Laboratory data

compound & method & unit cell volume [Å³] \\
\hline
KLiCrO4 (Pna21, 56 atoms per cell, diffraction) & experiment & 840.3 \\
C5H9O2N6Cl (P21, Z = 2, 173 K, diffraction) & experiment & 480.2 \\
KCo2As2 (ThCr2Si2-type tetragonal, I4/mmm, 10 atoms per cell, single crystal, 150 K, single-crystal x-ray diffraction) & experiment & 197 \\
Ca6GaN5 (P63/mcm, Z = 2) & experiment & 416.2 \\
Bi3Fe5O12 (garnet, Ia-3d, Z = 8) & experiment & 2011 \\
CuN3 (I41/a, 32 atoms per cell) & experiment & 418.8 \\
S12(CS2) (rhombohedral, R-3m, hexagonal axes, 45 atoms per cell, single crystal, X-ray diffraction) & experiment & 1138 \\
BaCaVP2O9 (P21/c, 56 atoms per cell, diffraction) & experiment & 729.8 \\
BaSnO3 (Pm-3m, Z = 1, powder, X-ray diffraction) & experiment & 69.76 \\
Eu(OH)3 (hexagonal, P63/m, Z = 2) & experiment & 125.6 \\
SrLaI4 (C2/c, 24 atoms per cell, diffraction) & experiment & 933 \\
Al(BMo)2 (Cmmm, Z = 2, powder XRD) & experiment & 112.2 \\
RbNpCuS3 (Cmcm, Z = 4, 100 K, diffraction) & experiment & 582.1 \\
H8C6NO2F (P212121, 72 atoms per cell, 150 K, diffraction) & experiment & 591.6 \\
AgH14C3S3N6ClO (P-1, Z = 2, 100 K, diffraction) & experiment & 646.4 \\
Cs2VF6 (hexagonal K2MnF6 type, P63mc, 18 atoms per cell) & experiment & 344.3 \\
H6C2N2O (P212121, Z = 4, 8 K, diffraction) & experiment & 390 \\
La7Ir3 (hexagonal Th7Fe3-type, P63mc, 20 atoms per cell, powder x-ray diffraction) & experiment & 588 \\
Ni(H2O)6SiF6 (J6_1 type, R-3, hexagonal axes, Z = 3) & experiment & 708.5 \\
Na2Ti2As2O (anti-K2NiF4 type, I4/mmm, 14 atoms per cell) & experiment & 253.2 \\
U5Ge3 (Mn5Si3 type, P63/mcm, 16 atoms per cell) & experiment & 368.9 \\
U2Co3Ge (P63/mmc, Z = 2, polycrystal, powder X-ray diffraction) & experiment & 180.2 \\
Sc2O3 (cubic C-type (bixbyite), Ia-3, 80 atoms per cell) & experiment & 954.5 \\
BaAl4S7 (Pmn21, 24 atoms per cell, 293 K, diffraction) & experiment & 542.6 \\
NiAsS (F0_1 (cobaltite/ullmannite group, listed as F1), P213, Z = 4) & experiment & 184.2 \\
ReO3 (ReO3 type, simple cubic, Pm-3m, 4 atoms per cell) & experiment & 52.4 \\
RuS2 (pyrite, Pa-3, Z = 4) & experiment & 176.3 \\
C8H6BrN3O2 (P-1, 40 atoms per cell, 298 K, diffraction) & experiment & 450.7 \\
Pd5TlAs (P4/mmm, Z = 1, powder XRD) & experiment & 112.8 \\
Ta2Co4O9 (Nb2Mn4O9 type, P-3c1, Z = 2) & experiment & 329.5 \\
CdCO3 (R-3c, hexagonal axes, 30 atoms per cell, powder XRD) & experiment & 341.7 \\
Lu3InN (cubic, Pm-3m, 5 atoms per cell) & experiment & 102 \\